Simulation summary

Calculations on Mg2Co3Ga (space group R-3m) (-2% biaxial strain in the (0001) plane) with PBEsol yield an atomic volume of 13.1 Å³/atom. Calculations on Sr4GeTeI2 (space group P2/m) with PET-OMAD-S (machine-learned potential) yield an atomic volume of 37.1 Å³/atom. With r2SCAN, we obtain for Mg2BiN (space group R-3m) an atomic volume of 17.6 Å³/atom. With TM, we obtain for Sr4MoWO8 (space group Cmmm) an atomic volume of 14.3 Å³/atom. With r2SCAN, we obtain for Sc3MgIr2 (space group P4/mmm) an atomic volume of 19.4 Å³/atom. Calculations on FeTa2O6 (space group P4_2/mnm) with r²SCAN+U yield an atomic volume of 11.6 Å³/atom. In the lab, it shows a volume of 11.52 Å³/atom (diffraction). With r2SCAN, we obtain for CaNi2AlAs (space group I-4m2) an atomic volume of 16.3 Å³/atom. Calculations on MoNiAl2 (space group Fm-3m) (+2% biaxial strain parallel to (001)) with PBEsol yield an atomic volume of 13.6 Å³/atom. With SevenNet-0 (machine-learned potential), we obtain for Co3Al4 (space group I4/mmm) (+1.5% biaxial strain parallel to (001)) an atomic volume of 12.9 Å³/atom. Calculations on Ti2TaMn (space group P4/mmm) with r2SCAN yield an atomic volume of 15.3 Å³/atom. Calculations on Hf8FeCoZn2 (space group I4/mmm) with r²SCAN+rVV10 yield an atomic volume of 18.4 Å³/atom. With rVV10, we obtain for Mo2MnS2Se4 (space group P3m1) (remark: not the ground state) an atomic volume of 20.3 Å³/atom. With HISS, we obtain for diamond cubic Si an atomic volume of 19.9 Å³/atom. In the lab, it shows a volume of 20.02 Å³/atom (diffraction). With HSE06, we obtain for BaCuSiTe3 (space group Pc) an atomic volume of 32.3 Å³/atom. Calculations on MnP-type RhGe with PBEsol yield an atomic volume of 14.9 Å³/atom. When it is measured, the volume is 15.01 Å³/atom (diffraction). Calculations on PdSnS (space group Pca2_1) with r2SCAN yield an atomic volume of 19.6 Å³/atom. With r²SCAN+rVV10, we obtain for Ni4Pd (space group Cm) an atomic volume of 11.4 Å³/atom. With r2SCAN, we obtain for MnIr3Ga2 (space group Cmmm) an atomic volume of 13.9 Å³/atom. With r²SCAN+rVV10, we obtain for C2H5FeN2O3S (space group C2/c) an atomic volume of 10.6 Å³/atom. Experimentally, it has a volume of 11.28 Å³/atom (150 K, diffraction). With r²SCAN+SOC, we obtain for YAu3B2 (space group P6/mmm) an atomic volume of 15.4 Å³/atom. With r2SCAN, we obtain for Mn5P2Te2 (space group P-3m1) an atomic volume of 19.7 Å³/atom. With r²SCAN+U+rVV10, we obtain for CoSnNbO6 (space group Pnc2) an atomic volume of 11.1 Å³/atom. Calculations on CuBe7Al (space group I4_1md) with r2SCAN yield an atomic volume of 9.1 Å³/atom. Calculations on LiLaBi2 (space group P4/nmm) with r²SCANh yield an atomic volume of 28.6 Å³/atom. With MACE-MPA-0 (machine-learned potential), we obtain for Ca2LaAgS4 (space group P2/m) an atomic volume of 23.7 Å³/atom. With PBEsol0, we obtain for Cd3SnTe4 (space group I-42m) an atomic volume of 36.5 Å³/atom. Calculations on La3YO8 (space group Cm) with r²SCAN+D3(BJ) yield an atomic volume of 14.7 Å³/atom. Calculations on Na2MgUTe4 (space group P2/m) with r²SCAN+rVV10 yield an atomic volume of 30.3 Å³/atom. Calculations on Y8AuSc7O16(O2)8 (space group Cm) with r2SCAN yield an atomic volume of 11.9 Å³/atom. Calculations on Hf5PdSn3 (space group P6_3/mcm) with r2SCAN yield an atomic volume of 20.8 Å³/atom. Calculations on RbSO3F (space group Pnma) with r2SCAN yield an atomic volume of 16.8 Å³/atom. With r2SCAN, we obtain for Mg2Fe3Si3N8 (space group P1) an atomic volume of 10.8 Å³/atom.